Calculated properties

We ran HSE on ordered Sn0.25Ge0.75Te (R3m, no. 160) and found that its computed lowest direct bandgap is 0.22 eV.
When N-phase sodium niobate is calculated with HSE, the computed lowest direct bandgap is 4.30 eV. In experiments on NaNbO3 (Pbcm), the smallest direct gap is 4.45 eV (295 K, spectroscopic ellipsometry).
When C7H6Cu2I2N2 (P21/c, no. 14) is calculated with HSE, the computed lowest direct bandgap is 3.61 eV, the computed E_gap with SO coupling is 3.51 eV and the computed SOC-corrected minimum direct gap is 3.51 eV.
We ran HSE on vanadium(III) oxide (V2O3) (P-1, no. 2) and found that its computed lowest direct bandgap is 2.46 eV. In the lab, V2O3 (C2/c) shows a band gap of 0.6 eV (at an unstated temperature).
When InCrSe3 (P21/m, no. 11) is calculated with HSE, the computed lowest direct bandgap is 1.56 eV.
When Li2NpSnBr8 (P-1, no. 2) is calculated with r²SCAN+U, the computed lowest direct bandgap is 1.07 eV and the computed E_gap with SO coupling is 1.02 eV.
When SrPd2P3 (P21/c, no. 14) is calculated with r²SCAN, the computed lowest direct bandgap is 0.46 eV.
When BaNiMo2O8 (R-3, no. 148) is calculated with HSE, the computed lowest direct bandgap is 4.98 eV.
We ran HSE on G-La2Si2O7 (P21/c) and found that its computed lowest direct bandgap is 6.94 eV and its computed E_gap with SO coupling is 6.94 eV.
When KCrO3Cl (P21/c) is calculated with HSE, the computed lowest direct bandgap is 4.35 eV and the computed E_gap with SO coupling is 4.35 eV.
We ran HSE on AgUI6 (P-31m, no. 162) and found that its computed lowest direct bandgap is 1.47 eV.
When LiGaSi2O6 (C2/c, no. 15) is calculated with HSE, the computed lowest direct bandgap is 6.62 eV and the crystallographic density Dx is 3.72 g/cc.